Simulation summary

Formula & Space group & System & Method & Volume [Å³ per atom] & experiment \\
\hline
WMoN & P4/nmm & - & DFT (r2SCAN) & 12 & - \\
MnIn2TiO6 & R3 & - & r²SCAN+U & 12 & - \\
Li3CrU2S6 & P-1 & - & DFT (r2SCAN) & 20 & - \\
YHfPt6 & P4/mmm & - & DFT (r2SCAN) & 17 & - \\
Al3NPAs & P3m1 & -1% uniaxial strain along [1-100] & PET-OMAD-S (machine-learned potential) & 17 & - \\
CsTbO2 & P63/mmc & - & r²SCAN+rVV10 & 18 & - \\
TiRePd5Cu & Immm & - & DFT-PBEsol & 14 & - \\
Rb2NdAs5O15 & Cc & - & DFT (r2SCAN) & 16 & - \\
Tl4TeSe5 & I4/m & - & r²SCAN+rVV10 & 27 & - \\
Sr2YPt4Ga3 & P-4m2 & - & DFT (r2SCAN) & 21 & - \\
CaCo(SO4)2 & C2/m & - & r²SCAN+U & 12 & - \\
zinc-blende ZnS & F-43m & - & OFR2 & 19 & volume 19.84 Å³/atom (diffraction) \\
In2Al2AsP3 & P-4m2 & - & PET-OMAD-S (machine-learned potential) & 23 & - \\
ordered Ba1.5Sr3.5In2 & C2/m & - & DFT (r2SCAN) & 44 & - \\
La5Ni6In11 & Cmmm & - & DFT (r2SCAN) & 22 & - \\
GdCu3O3 & Pnna & - & DFT (r2SCAN) & 14 & - \\